DFT results

When ZrTaAlC (zirconium tantalum aluminum carbide) in P6₃mc is calculated with r2SCAN, the formation energy is -0.68 eV/atom.

We ran r2SCAN on zircon-type tantalum orthoborate and found that its formation energy is -2.93 eV/atom.

We ran r2SCAN on intermetallic Ti₆NbPt₅ in P2/m and found that its formation energy is -0.83 eV/atom.

When Pd7Ag3 in C2/m (no spin) is calculated with r2SCAN, the formation energy is -0.03 eV/atom.

We ran r2SCAN+rVV10 on Ir(SH)S in R3m and found that its formation energy is -0.35 eV/atom.

We ran r2SCAN on Ba2PtSiO6 in P41 and found that its formation energy is -2.37 eV/atom.

When Hf₂SnP (hafnium tin phosphide) in P6₃/mmc is calculated with r2SCAN+rVV10, the formation energy is -0.92 eV/atom.

When F₂OPt in P2₁/c is calculated with r2SCAN+rVV10, the formation energy is -1.14 eV/atom.

We ran r2SCAN+U+rVV10 on Mg₃NiCl₈ (magnesium nickel chloride) in R3̄m and found that its formation energy is -1.87 eV/atom.

We ran r2SCAN on Al₃AsInPSb₂ in Cm and found that its formation energy is -0.35 eV/atom.

When SeTeTi₃ in Cmcm is calculated with rSCAN (remark: doubtful: it includes the strain energy of another functional's geometry), the formation energy is -0.84 eV/atom.

We ran r2SCAN on Bi14WO24 in P1 and found that its formation energy is -1.41 eV/atom.

We ran r2SCAN on Gd₂Cr₃O₁₂ (gadolinium chromium oxide) in Pba2 and found that its formation energy is -2.46 eV/atom.

We ran r2SCAN+rVV10 on BaAs2P in C2/m and found that its formation energy is -0.79 eV/atom.

We ran GAM on AlB₂InSb₄ in R3m and found that its formation energy is 0.61 eV/atom.

When C₁₄H₁₄Br₂N₆O in P1̄ is calculated with r2SCAN+rVV10, the formation energy is -0.07 eV/atom.

When scheelite-type hafnium(IV) silicate in I4₁/a is calculated with r2SCAN, the formation energy is -3.38 eV/atom. As measured, HfSiO4 (I41/amd) has a formation enthalpy of -2050 kJ/mol (powder, 298 K, drop solution calorimetry).

When YCoBC in P4/nmm is calculated with r2SCAN, the formation energy is -0.44 eV/atom.

We ran r2SCAN+rVV10 on InNpI4 in C2/c and found that its formation energy is -1.06 eV/atom.

When intermetallic PdPtAgBi in F4̄3m is calculated with r2SCAN, the formation energy is -0.11 eV/atom.

We ran r2SCAN+rVV10 on intermetallic La₂Bi in I4/mmm (remark: doubtful: it includes the strain energy of another functional's geometry) and found that its formation energy is -0.93 eV/atom.

We ran r2SCAN+U on Mg₃Fe₃O₈ (magnesium iron oxide) in R3̄m and found that its formation energy is -2.18 eV/atom.

When Li₂InGaTe₄ (lithium indium gallium telluride) in I4̄ is calculated with PET-OMat-S (machine-learned potential), the formation energy is -0.64 eV/atom.

We ran r2SCAN+rVV10 on LiN₃O₄·2H₂O in C2/c and found that its formation energy is -0.73 eV/atom.